DFT results

Formula  Symmetry  System  experimental value  Method  Result
Pd5InBi2  I4/mmm, tetragonal  -  -  r²SCAN  modulus of rigidity (G) 17.7 GPa; modulus of elasticity in tension 50.4 GPa; Poisson's ratio σ 0.42; mass density 11.9 g/cm^3; bulk modulus (K) 102 GPa; A_U 6.7
chalcopyrite AgInS2  I-42d  +1% uniaxial strain along [100]  unstrained AgInS2 (I-42d): volume = 24.16 Å³/atom (diffraction)  HISS  volume per atom 24.5 Å³ per atom
Y3AuO6  C2/m, monoclinic  -  -  HSE  calculated electronic band gap 3.45 eV
calcium metagermanate  P-1, triclinic  Ca self-interstitial (Ca_i), growth conditions most conducive to defect formation  -  r²SCAN with HSE06 band edges  formation energy at the VBM for charge state +2 -3.61 eV; formation energy at the VBM for charge state 0 4.11 eV